{"compound": "Pd3Au3Ag", "space_group": "P63/m", "system": "(10-10) surface, 12.9 Å film", "method": "GGA-PBEsol", "theoretical bandgap energy [eV]": 0.00}
{"compound": "LaZn2Al2", "space_group": "P4/nmm", "method": "r²SCAN", "theoretical bandgap energy [eV]": 0.00}
{"compound": "ScHfP2", "space_group": "I41/amd", "method": "HSE", "theoretical bandgap energy [eV]": 0.00}
{"compound": "Fe14O15", "space_group": "P-1", "method": "HSE", "theoretical bandgap energy [eV]": 1.91}
{"compound": "CdI2-type HfS2", "system": "at 8 GPa", "method": "HSE06+D3", "theoretical bandgap energy [eV]": 1.01, "lab value": "HfS2 (1T octahedral layered, P-3m1) at ambient pressure: band gap = 1.96 eV"}
{"compound": "TiV2", "space_group": "I4/mmm", "method": "r²SCAN", "theoretical bandgap energy [eV]": 0.00}
{"compound": "CdZnO2", "space_group": "P21", "method": "HSE", "theoretical bandgap energy [eV]": 1.40}
{"compound": "CuMn2Se4", "space_group": "Fd-3m", "method": "HSE", "theoretical bandgap energy [eV]": 0.00}
{"compound": "BePb4SSe4", "space_group": "R3m", "method": "r²SCAN", "theoretical bandgap energy [eV]": 0.79}
{"compound": "Mn2SeTe", "space_group": "Cm", "method": "GGA-PBEsol", "theoretical bandgap energy [eV]": 0.84, "lab value": "Mn2SeTe (alloy, P63mc): band gap = 2.7 eV (film, UV-visible optical transmission)"}
{"compound": "CdSn2Te2Se", "space_group": "C2", "system": "on the lattice of PbSn2Te2Se", "method": "GGA-PBEsol", "theoretical bandgap energy [eV]": 0.00}
{"compound": "Al2PSb", "space_group": "Fdd2", "system": "I-42d order", "method": "HSE", "theoretical bandgap energy [eV]": 1.81}
{"compound": "ZnTiSb2O6", "space_group": "P1", "method": "HSE", "theoretical bandgap energy [eV]": 3.81}
{"compound": "Ca3Co2O7", "space_group": "Cc", "method": "HSE", "theoretical bandgap energy [eV]": 1.34}
{"compound": "CsHBrF", "space_group": "Pm", "method": "HSE", "theoretical bandgap energy [eV]": 5.61}
{"compound": "AuIn2AsTe2", "space_group": "I-4m2", "method": "M08-SO", "theoretical bandgap energy [eV]": 0.97}
{"compound": "RbKS5", "space_group": "Cm", "system": "on the lattice of RbKSe5", "method": "r²SCANh", "theoretical bandgap energy [eV]": 2.10}
{"compound": "KOsF6", "space_group": "R-3", "method": "HSE", "theoretical bandgap energy [eV]": 3.81}
{"compound": "KNbO3", "space_group": "Amm2", "system": "-1.6% biaxial strain in the (010) plane", "method": "HSE", "theoretical bandgap energy [eV]": 3.47}
{"compound": "Hg4SSe3", "space_group": "R3m", "system": "on the lattice of Cd4SSe3", "method": "HSEsol", "theoretical bandgap energy [eV]": 0.00}
{"compound": "TaCoGe", "space_group": "Pnma", "method": "HSE", "theoretical bandgap energy [eV]": 0.00}
{"compound": "Be2Br3I", "space_group": "Cm", "method": "CAM-B3LYP", "theoretical bandgap energy [eV]": 8.86}
{"compound": "delta-TaNO", "system": "+0.75% biaxial strain in the (001) plane", "method": "BEEF-vdW", "theoretical bandgap energy [eV]": 1.62, "lab value": "unstrained TaNO (P21/c): band gap = 2.4 eV (powder, diffuse reflectance)"}
{"compound": "Sr2NiPd4Ga3", "space_group": "P-4m2", "method": "r²SCAN", "theoretical bandgap energy [eV]": 0.00}
{"compound": "Hf3ZrO8", "space_group": "I-42m", "method": "HSE", "theoretical bandgap energy [eV]": 6.15}
{"compound": "Ba2SrS3", "space_group": "Immm", "method": "HSE", "theoretical bandgap energy [eV]": 3.18}
{"compound": "zinc-blende InN", "method": "PBE0", "theoretical bandgap energy [eV]": 1.14, "lab value": "band gap = 0.61 eV (zincblende, direct)"}
{"compound": "Ba6La2Ga4O15", "space_group": "Cc", "method": "DD-RSH-CAM with spin-orbit coupling", "theoretical bandgap energy [eV]": 6.51}
{"compound": "Mg(VxCr1−x)2O4 (x = 0.75)", "space_group": "I41/a", "system": "random mixed crystal", "method": "HSE", "theoretical bandgap energy [eV]": 2.84}
{"compound": "VNbC2", "space_group": "Pmm2", "method": "r²SCAN", "theoretical bandgap energy [eV]": 0.00}
{"compound": "skippenite (Bi2Se2Te)", "space_group": "R-3m", "method": "GW (G0W0 from r²SCAN)", "theoretical bandgap energy [eV]": 1.10, "lab value": "Bi2Se2Te (alloy, R-3m): band gap = 0.25 eV (ARPES at 10-80 K)"}
{"compound": "Sc2O2S", "space_group": "P-3m1", "method": "HSE", "theoretical bandgap energy [eV]": 3.19}